* Ti5MoCu2 in P4mm: r2SCAN+rVV10 crystallographic density D_x 6.29 g/cc, cohesive energy (E_coh) 4.92 eV/atom, D(E_F) 0.93 per eV per atom
* Os4WHf5 in P4/mmm: GGA-PBE crystallographic density D_x 17.36 g/cc, E_hull (compound itself excluded from the hull) 57 meV atom⁻¹, cohesive energy (E_coh) 7.90 eV/atom, D(E_F) 0.38 per eV per atom
* GaMgY in P-62m: r²SCAN enthalpy of formation -0.58 eV/atom
* Cr5Na3O8 in P2/m: r2SCAN+U calculated minimum direct band gap 0.32 eV
* MoAgF6 in P-1: r2SCAN+U (remark: the magnetic order is undecided) net magnetic moment μ 0.12 μ_B/atom
* LiAg3F6 in R-3: r²SCAN (remark: the magnetic order is undecided) maximum local moment m_max 0.87 Bohr magnetons, μ_0M_s 0.18 T, energetic preference for ferromagnetism over the lowest-lying alternative ordering 1 meV per magnetic atom
* zinc-blende ZnTe, at 0.5 GPa: GGA-PBEsol cell volume per atom 27.7 Å3/atom; vs experimental value: ZnTe (F-43m) at ambient pressure: volume 28.08 Å³/atom (diffraction)
* gamma-TiAl in P4/mmm: MACE-MPA-0 (machine-learned potential) softest optical mode frequency at q = 0 (negative if unstable) 227.3 cm⁻¹
* Dy2CCl2 in P-3m1: r2SCAN+rVV10 enthalpy of formation -1.88 eV/atom
* beta-tetraphosphorus pentasulfide: r2SCAN+rVV10 net magnetic moment μ 0.00 μ_B/atom
* Fe3BaO6 in C2/m: r2SCAN+U crystallographic density D_x 4.58 g/cc, E_hull (compound itself excluded from the hull) 94 meV atom⁻¹
* Al2RhTa in P4/mmm: MACE-MPA-0 (machine-learned potential) (remark: without LO-TO splitting) highest phonon wavenumber at q = 0 (without LO–TO splitting) 323 cm⁻¹
* BaCu2O2 in I41/amd: HSE calculated minimum direct band gap 2.60 eV, crystallographic density D_x 5.92 g/cc, E_hull (compound itself excluded from the hull) -70 meV atom⁻¹
* Zn2SSe in P3m1, +1.5% biaxial strain in the (0001) plane: GGA-PBE static dielectric constant ε_0 10.3
* MgNiRuGe in F-43m: r²SCAN crystallographic density D_x 8.11 g/cc, cohesive energy (E_coh) 4.35 eV/atom, D(E_F) 0.45 per eV per atom
* PbSrO2 in P21/m: r2SCAN+rVV10 static dielectric constant ε_0 11.4
* Th2Ge in I4/mcm: linear response in r2SCAN EPC constant λ calculated with r2SCAN 0.29
* MgCd2S3 in Imm2: HSE06@PBE calculated smallest direct gap 2.728 eV
* silver thiophosphate (Ag3PS4) in Pmn21, (100)-oriented surface, 7.5 Å film: r²SCAN surface formation energy 0.30 J/m2
* Mn2ThAsN in Cmcm: r2SCAN+rVV10 crystallographic density D_x 8.00 g/cc, E_hull (compound itself excluded from the hull) 76 meV atom⁻¹, cohesive energy (E_coh) 5.33 eV/atom, D(E_F) 0.29 per eV per atom
* barite-type calcium sulfate in Pnma: r²SCAN crystallographic density D_x 3.20 g/cc, cohesive energy (E_coh) 5.08 eV/atom; vs experimental value: CaSO4 (CaSO4 II (anhydrite), Cmcm): density 2.96 g/cm³; CaSO4 (Cmcm): cohesive energy 2887.8 kJ/mol (298.15 K, enthalpy of atomisation at 298 K)
* MoZrN2 in P-6m2: r²SCAN compression modulus 294 GPa
* SnCs2Br2I4 in I4/mmm: GGA-PBEsol enthalpy of formation -1.22 eV/atom
* rock-salt calcium telluride: GGA-PBEsol Tr(κ_L)/3 at 300 K 10.11 W/mK, isotopically pure lattice thermal conductivity κ_pure at 300 K, averaged over x, y and z 10.51 W/mK
* Pt2Cd2TlIn in P-4m2: GGA-PBE crystallographic density D_x 11.25 g/cc, E_hull (compound itself excluded from the hull) 71 meV atom⁻¹, cohesive energy (E_coh) 3.07 eV/atom, D(E_F) 0.43 per eV per atom
* HfIrAu in F-43m: GGA-PBE enthalpy of formation -0.32 eV/atom
* Be7Mn6 in R-3m: r²SCAN crystallographic density D_x 4.88 g/cc, E_hull (compound itself excluded from the hull) 53 meV atom⁻¹, cohesive energy (E_coh) 3.68 eV/atom, D(E_F) 0.48 per eV per atom
* Y2Mn6O9 in C2/m, double counting: following, kelvin: 600: PBEsol+DMFT at 600 K, paramagnetic paramagnetic bandgap E_g calculated with DMFT 3.4 eV, largest long-time local moment (z component, paramagnetic DMFT) 4.9 Bohr magnetons, largest single-axis instantaneous local moment from dynamical mean-field theory 4.87 Bohr magnetons
* lead selenide (PbSe) in Cmcm: r2SCAN+rVV10 calculated bandgap energy 1.16 eV; vs experimental value: PbSe (halite, Fm-3m): band gap 0.27 eV
* TiK2P2 in P-4m2: r²SCAN enthalpy of formation -0.56 eV/atom
* Al3Co4NbGe in R3m: r²SCAN cell volume per atom 12.8 Å3/atom
* La2MnAs2S in Cmcm: r²SCAN crystallographic density D_x 5.54 g/cc, cohesive energy (E_coh) 4.85 eV/atom, D(E_F) 0.02 per eV per atom